Calculated properties

r2SCAN+rVV10 gives LaAg3Sb2 [P-6m2, hexagonal] a volume of 23.8 Å³ per atom.

r2SCAN+U gives Ca4CrRhV2O12 [P-1] a volume of 10.8 Å³ per atom.

r2SCAN gives MnAu4 [I4/m] a volume of 17.1 Å³ per atom.

HSEsol predicts that Nb2Mo2Cr6CoNi [P2/m, monoclinic] has a volume of 12.5 Å³ per atom.

PET-OMAD-S+D3(BJ) (machine-learned potential) gives ordered CaSe0.8Te0.2 [I4/m, tetragonal] a volume of 25.2 Å³ per atom.

PBEsol predicts that naquite (iron monosilicide) has a volume of 10.7 Å³ per atom.

r2SCAN+rVV10 gives AgCuGa2Te2Se2 [C2, monoclinic] a volume of 25.6 Å³ per atom.

r2SCAN gives La2Au2Zn [P4/mbm] a volume of 25.9 Å³ per atom.

r2SCAN gives Cu5AuZn2 [Pbam, orthorhombic] a volume of 12.8 Å³ per atom.

r2SCAN+D3(BJ) gives LiYTe2 [R3m, rhombohedral] a volume of 36.3 Å³ per atom.

r2SCAN+U predicts that Fe5(PO4)4 [P-1, triclinic] has a volume of 12.2 Å³ per atom.

r2SCAN predicts that Tb2MgGe2 [P4/mbm, tetragonal] has a volume of 22.4 Å³ per atom.

r2SCAN+D4 predicts that cotunnite-type lead bromide has a volume of 30.8 Å³ per atom. Experiment gives it a volume of 30.34 Å³/atom (diffraction).

CHGNet 0.3.0 (machine-learned potential) gives Ba2CuAu [P6_3/mmc, hexagonal] (-0.75% strain applied along the [1-100] axis) a volume of 38.3 Å³ per atom.

EAM (force field) gives Ti2Ag3 [I4/mmm, tetragonal] (at 15 GPa) a volume of 16.0 Å³ per atom.

r2SCAN+rVV10 predicts that Ba2Bi3Sb2 [C2/m, monoclinic] has a volume of 36.1 Å³ per atom.